{"formula": "tetragonal LaAs2O4Br", "sg": "P4/mmm", "xc": "CAM-B3LYP", "calculated band-gap energy [eV]": 3.45}
{"formula": "orthorhombic Tm2Ni2In", "sg": "Cmmm", "xc": "r2SCAN", "real part of the relative permittivity at 633 nm": -6.3, "imaginary part of the dielectric constant at a wavelength of 633 nm": 16}
{"formula": "monoclinic La2NiAlO6", "sg": "C2/m", "xc": "r2SCAN+U", "electron density-of-states effective mass [m_0]": 1.6, "conduction-band effective DOS at 300 K [cm^-3]": 5e+19, "energy of the next same-spin conduction band above the lowest conduction band [eV]": 4.23, "energy of the opposite-spin conduction band minimum above the CBM [eV]": 1.71, "effective hole mass [m_0]": 2.1, "hole density-of-states effective mass [m_0]": 2.9}
{"formula": "orthorhombic Cs2PtICl3", "sg": "Amm2", "xc": "r2SCAN+rVV10", "Cs-site V_zz [×10²¹ V/m²]": -5.36, "(V_xx − V_yy)/V_zz at the Cs site": 0.97, "Cs quadrupolar coupling constant C_Q (absolute value) [MHz]": 0.445, "highest-frequency Cs NQR line [MHz]": 0.086, "I-site V_zz [×10²¹ V/m²]": 64.3, "(V_xx − V_yy)/V_zz at the I site": 0.15}
{"formula": "tetragonal CrFePd14", "sg": "P4/mmm", "xc": "r2SCAN", "PDOS(E_F) of chromium 3d orbitals per eV per atom of Cr": 1.52, "PDOS(E_F) of iron 3d orbitals per eV per atom of Fe": 0.30, "PDOS(E_F) of palladium 4d orbitals per eV per atom of Pd": 1.01}
{"formula": "MgCr2B2", "sg": "I4/mmm", "xc": "r2SCAN", "shear strain at maximum shear stress [%]": 20, "peak shear stress of the perfect crystal on (001) along the a axis [GPa]": 15.3}
{"formula": "MnP-type FeP", "sg": "Pnma", "xc": "r2SCAN", "shear modulus [GPa]": 146, "modulus of elasticity in tension [GPa]": 340, "Poisson's ratio": 0.17, "crystallographic density D_x [g cm⁻³]": 6.36, "bulk modulus [GPa]": 167, "Ranganathan–Ostoja-Starzewski anisotropy index": 0.16, "expt.": "density 6.07 g/cm³ (MnP type, 298 K), bulk modulus 205 GPa (MnP-type orthorhombic, high-pressure diffraction)"}
{"formula": "hexagonal HgO", "case": "under uniaxial strain of +1.6% in the [0001] direction", "xc": "rVV10", "lowest zone-center optical phonon frequency (negative if imaginary) [cm⁻¹]": 36.01}
{"formula": "tetragonal Ni6GaSb", "sg": "P4/mmm", "xc": "r2SCAN", "bulk modulus [GPa]": 196}
{"formula": "monoclinic C9H4Br3N", "sg": "P21/c", "xc": "r2SCAN+rVV10", "average Bader charge of C [e]": 0.11, "average Bader charge of H [e]": 0.10, "average Bader charge of N [e]": -1.27, "average Bader charge of Br [e]": -0.06}
{"formula": "Sr2SnSi2", "sg": "Cmmm", "xc": "r2SCAN", "elastic modulus c11 [GPa]": 110, "elastic modulus c12 [GPa]": 26.5, "elastic modulus c13 [GPa]": 27.0, "elastic modulus c22 [GPa]": 80.6, "elastic modulus c23 [GPa]": 17.7, "elastic modulus c33 [GPa]": 96.6}
{"formula": "hexagonal YAuAl", "sg": "P-62m", "xc": "r2SCAN", "product of resistivity and electron mean free path along the least favourable axis [×10⁻¹⁶ Ω m²]": 28.0}
{"formula": "La6SeBr8", "sg": "R-3", "xc": "r2SCAN+rVV10", "DOS(E_F) [per eV per atom]": 0.54}
{"formula": "orthorhombic Rb2Pd3Se4", "sg": "Fddd", "xc": "r2SCAN+rVV10", "average Bader charge of Rb [e]": 0.81, "average Bader charge of Pd [e]": 0.09, "average Bader charge of Se [e]": -0.47}
{"formula": "orthorhombic K2SiO3", "sg": "Cmce", "xc": "r2SCAN", "electron effective mass along b [m_0]": 0.45, "electron effective mass along [001] [m_0]": 0.48, "m_e*[100] [m_0]": 0.49}
{"formula": "Sr2GeSe4", "sg": "Pnma", "xc": "the study of doping limits (r2SCAN, against HSE06's band edges)", "Fermi-level limit for hole doping, measured upward from the top of the valence band [eV]": 0.18, "depth of the n-type pinning level below the bottom of the conduction band [eV]": 0.59}
{"formula": "monoclinic RbSb2", "sg": "C2/m", "case": "p-type transport", "xc": "r2SCAN with spin–orbit coupling", "remark": "The undoped crystal's own electrons and holes change the coefficient by 10 μV/K or more up to 10¹⁸ per cm³ at 600 K and up to 10¹⁹ at 900 K, and the second set's often at heavier doping and lower temperature too. Those values, of which some even have their sign reversed, hang on the gap, and on giving electrons and holes the same relaxation time. r2SCAN usually makes a gap too narrow. HSE06 gives these bands a gap of 0.83 eV", "absolute Seebeck coefficient S(T = 300 K) at doping level N = 1e+18 cm⁻³ [uV/K]": 451, "absolute Seebeck coefficient S(T = 300 K) at doping level N = 1e+19 cm⁻³ [uV/K]": 258, "absolute Seebeck coefficient S(T = 300 K) at doping level N = 1e+20 cm⁻³ [uV/K]": 96, "absolute Seebeck coefficient S(T = 300 K) at doping level N = 1e+21 cm⁻³ [uV/K]": 25}
{"formula": "Pd (111) on a SrO-terminated SrTiO3 (001) substrate", "xc": "r2SCAN+rVV10", "interfacial distance [Å]": 2.49}
{"formula": "orthorhombic Ti3VIn2", "sg": "Cmmm", "xc": "r2SCAN", "volume [Å^3/atom]": 18.2}
{"formula": "K3SbSe3", "sg": "P213", "case": "(210) surface, ending in Sb over K and Se", "xc": "r2SCAN+rVV10", "displacement of surface antimony atoms away from the middle of the slab [Å]": 0.36}
{"formula": "cubic MgZrF6", "sg": "Fm-3m", "xc": "r2SCAN", "dE_g/dP [meV/GPa]": 41.8, "calculated dE_g/d ln V [eV]": -3.40, "calculated V(∂E_g^dir/∂V) [eV]": -3.40, "bulk modulus [GPa]": 81.4}
{"formula": "Y3CuGa2Al3", "sg": "P-62m", "xc": "r2SCAN", "Y-site V_zz [×10²¹ V/m²]": -4.57, "(V_xx − V_yy)/V_zz at the Y site": 0.40, "Cu-site V_zz [×10²¹ V/m²]": 0.16, "(V_xx − V_yy)/V_zz at the Cu site": 0.00, "Cu quadrupolar coupling constant C_Q (absolute value) [MHz]": 0.868, "highest-frequency Cu NQR line [MHz]": 0.434}
{"formula": "orthorhombic CaO2", "sg": "Immm", "xc": "optB88-vdW", "remark": "without LO-TO splitting", "highest Γ-point phonon frequency [cm⁻¹]": 837}
{"formula": "orthorhombic YSc5Ga6", "sg": "Immm", "xc": "r2SCAN", "distance between the nearest scandium and gallium atoms [Å]": 2.86, "distance between the nearest yttrium and gallium atoms [Å]": 2.99}